Crystal  Symmetry  System  Method  Remark  Result  observed
YV0.125Al0.875O3  Pnma  random alloy  r2SCAN+U  -  formation enthalpy -3.67 eV atom⁻¹  -
BaSrV2O7  C2  -  vdW-DF-C09  -  formation enthalpy -3.12 eV atom⁻¹  -
Pt4Cu3Si  I4/mmm  -  r²SCAN  -  electronic density of states N(EF) with SO coupling 0.34 per eV per atom; cohesive energy including spin-orbit coupling 4.96 eV atom⁻¹  -
NaSi2O4(OH)·H2O  Fdd2  -  r²SCAN  signs depend on the cell's orientation  NLO coefficient d33 -0.19 pm/V; NLO coefficient d31 0.06 pm/V; NLO coefficient d32 -0.01 pm/V  -
SrTeO3  P21/c  (10-1) surface, ending in O over O and O  r²SCAN  -  ESS − EV (filled surface states) 0.37 eV; mean of the two principal surface stresses (tension positive) 0.3 N/m  -
MnVF4  Cmmm  -  r2SCAN+U  -  stiffness coefficient c11 173 GPa; stiffness coefficient c12 21.3 GPa; stiffness coefficient c13 78.5 GPa; stiffness coefficient c22 195 GPa; stiffness coefficient c23 77.5 GPa; stiffness coefficient c33 185 GPa  -
ordered InP0.5As0.5  P-3m1  -  r²SCAN  -  D(E) averaged from about 0.4 eV below to about 0.4 eV above EF 0.330 states/eV per atom  -
ZrSnO4  P2/c  temperature: 900, bands: hse06, carriers: holes, doping: 19  AMSET without the carriers' screening of phonons (r2SCAN's bands fitted to HSE06's, with spin-orbit coupling)  -  relative contribution of polar optical phonons to hole scattering in the pure crystal at 900 K 95 %; Fröhlich scattering rate for holes in the pristine material at 900 K 1096.9 per ps; p-type Seebeck coefficient S (10¹⁹ cm⁻³, 900 K, AMSET) 665 μV K⁻¹  -
Mn2HfWO8  Cmmm  -  GGA-PBEsol  -  VRH shear modulus G 75.34 GPa; Young's modulus (Voigt–Reuss–Hill average) 193.9 GPa; highest spin moment of any atom 3.575 μ_B; isotropic Poisson ratio (VRH) 0.287; longitudinal acoustic velocity (polycrystalline average) 5.844 km/s; transverse wave speed cT in a polycrystalline solid 3.195 km/s  -
MnAlGe  Cm  -  r²SCAN  -  maximum spin moment within an atomic sphere 2.90 μ_B  MnAlGe (P4/nmm): ordered moment = 1.4 μB (powder, for Mn, neutron diffraction)
Cu2MnSiSe4  I-42m  -  r²SCAN  -  Pugh's ratio B/G 2.67; P-wave velocity VP 4.50 km/s; speed of sound (transverse waves) 2.25 km/s; vm 2.52 km/s; Debye temperature TD 269 K; minimum lattice thermal conductivity 0.64 W m-1 K-1  -
Sn8Te5S3  Cm  -  rev-vdW-DF2  -  theoretical electronic band gap 0.51 eV  -